According to DFT (r2SCAN), the Cu-Au-Ag compound CuAuAg₄ in C2/m, no. 12 has a volume of 16.4 Å³/atom.
According to PET-MAD-S 1.6 (machine-learned potential), RhSn2 in Fm-3m has a volume of 21.2 Å³/atom. Experiment gives RhSn2 (I4/mcm) a volume of 19.37 Å³/atom (diffraction).
According to DFT (r2SCAN), Mg4Co3IrSn4 in I-42m (remark: doubtful: the cell isn't fully relaxed) has a volume of 18.6 Å³/atom.
According to DFT (r2SCAN), the Ca-Pd-Bi compound CaPd₆Bi₆ in Immm, no. 71 has a volume of 22.0 Å³/atom.
According to r2SCAN+U, the lead bismuth manganese oxide PbBiMnO₄ in P4̄2₁c, no. 114 has a volume of 16.1 Å³/atom.
According to r2SCAN+rVV10, the strontium tin sulfide Sr₄SnS₅ in I4, no. 79 has a volume of 26.9 Å³/atom.
At the DFT (r2SCAN) level, the Hf-Zr-Zn compound HfZr₄Zn in P4/mmm, no. 123 (under biaxial strain of +0.75% in the (100) plane) shows a volume of 21.8 Å³/atom.
According to r2SCAN+rVV10, the potassium silver lanthanum chloride KAgLaCl₅ in C2/c, no. 15 has a volume of 30.6 Å³/atom.